Calculated properties

Q: What does HSE06 give for AsCsKP2 (Fmmm, orthorhombic)?
A: The calculated Eg^dir is 1.28 eV and the calculated energy gap including spin-orbit interaction is 1.28 eV.

Q: What does B3LYP give for Fe2Mo3O8 (P63mc) (on the r2SCAN+U structure)?
A: The calculated Eg^dir is 2.27 eV.
In experiments on it, the optical gap is 1.0 eV (taken as a direct gap, at room temperature, from a Tauc plot of absorption, on a single crystal).

Task: estimate the HSE06 result for AgF4Mn (P21/c, monoclinic).
Answer: calculated Eg^dir 3.04 eV

Q: What does HSE06 give for HPRa (R3m, rhombohedral)?
A: The calculated Eg^dir is 1.98 eV, the calculated energy gap including spin-orbit interaction is 1.61 eV and the calculated smallest direct gap including spin–orbit coupling (SOC) is 1.78 eV.

Task: estimate the HSE06 result for Ag3Br2F (Cmc21, orthorhombic).
Answer: calculated Eg^dir 2.03 eV and calculated energy gap including spin-orbit interaction 1.61 eV

Task: estimate the r²SCAN result for LiO4ScSi (Pnma, orthorhombic).
Answer: calculated Eg^dir 5.29 eV

Task: estimate the HSE06 result for SiTe3Y (P-1, triclinic).
Answer: calculated Eg^dir 2.45 eV

Q: What does r2SCAN+U give for O4V3 (I41md, tetragonal)?
A: The calculated Eg^dir is 0.61 eV.

Q: What does HSE06 give for F6Li2V (P42/mnm, tetragonal)?
A: The calculated Eg^dir is 3.48 eV.

Task: estimate the HSE06 result for SbAs3Te6 (P21/m).
Answer: calculated Eg^dir 0.77 eV and calculated energy gap including spin-orbit interaction 0.54 eV

Q: What does HSE06 give for MnSnF4 (C2/c)?
A: The calculated Eg^dir is 4.05 eV and the calculated energy gap including spin-orbit interaction is 4.02 eV.

Q: What does HSE06 give for AsNa2S3 (C2/m, monoclinic)?
A: The calculated Eg^dir is 3.25 eV and the calculated energy gap including spin-orbit interaction is 3.06 eV.

Q: What does r²SCAN give for AlCa3Sb4Sc (R3c, rhombohedral) (ISPIN = 1)?
A: The calculated Eg^dir is 0.36 eV.

Q: What does HSE06 give for BiI5O15Rb2 (Aem2, orthorhombic)?
A: The calculated Eg^dir is 4.31 eV, the calculated energy gap including spin-orbit interaction is 3.93 eV and the calculated smallest direct gap including spin–orbit coupling (SOC) is 3.95 eV.

Q: What does HSE06 give for Ag3F4Na (Pmmn, orthorhombic)?
A: The calculated Eg^dir is 2.63 eV and the calculated energy gap including spin-orbit interaction is 1.92 eV.

Task: estimate the HSE06 result for Cs4Na3CaSbTe3 (C2/m).
Answer: calculated Eg^dir 2.10 eV and calculated energy gap including spin-orbit interaction 1.97 eV

Q: What does HISS give for 2H-Se2W (P63/mmc, hexagonal) (at the r2SCAN+rVV10 geometry)?
A: The calculated Eg^dir is 2.00 eV.
Measurements on it find a smallest direct gap of 1.62 eV (spectroscopic ellipsometry).

Q: What does r2SCAN+rVV10 give for GdMnS3Tl (Cmcm, orthorhombic)?
A: The calculated Eg^dir is 1.86 eV and the calculated energy gap including spin-orbit interaction is 1.81 eV.

Task: estimate the HSE06 result for Hf3N4 (R-3m, rhombohedral).
Answer: calculated Eg^dir 2.58 eV, calculated energy gap including spin-orbit interaction 2.00 eV and calculated smallest direct gap including spin–orbit coupling (SOC) 2.47 eV
In the lab, Hf3N4 (I-43d) shows a band gap of 1.8 eV (at an unstated temperature, by x-ray absorption and emission). In the lab, Hf3N4 (cubic (c-Hf3N4), I-43d) shows a band gap of 1.8 eV.

Q: What does HSE06+D3 give for spinel FeO4V2 (remark: D3 may have made this false)?
A: The calculated Eg^dir is 2.01 eV.

Q: What does HSE06 give for CsLaTe2 (R-3m, rhombohedral)?
A: The calculated Eg^dir is 2.73 eV, the calculated energy gap including spin-orbit interaction is 1.91 eV and the calculated smallest direct gap including spin–orbit coupling (SOC) is 2.46 eV.

Q: What does HSE06 give for F7SbZn (Imma, orthorhombic)?
A: The calculated Eg^dir is 5.72 eV, the calculated energy gap including spin-orbit interaction is 5.72 eV and the calculated smallest direct gap including spin–orbit coupling (SOC) is 5.72 eV.

Task: estimate the HSE06 result for AsCs2Li (Cmcm, orthorhombic).
Answer: calculated Eg^dir 1.54 eV and calculated energy gap including spin-orbit interaction 1.54 eV

Q: What does HSE06 give for Ba3Hf2O7 (I4/mmm, tetragonal)?
A: The calculated Eg^dir is 5.29 eV, the calculated energy gap including spin-orbit interaction is 5.17 eV and the calculated smallest direct gap including spin–orbit coupling (SOC) is 5.20 eV.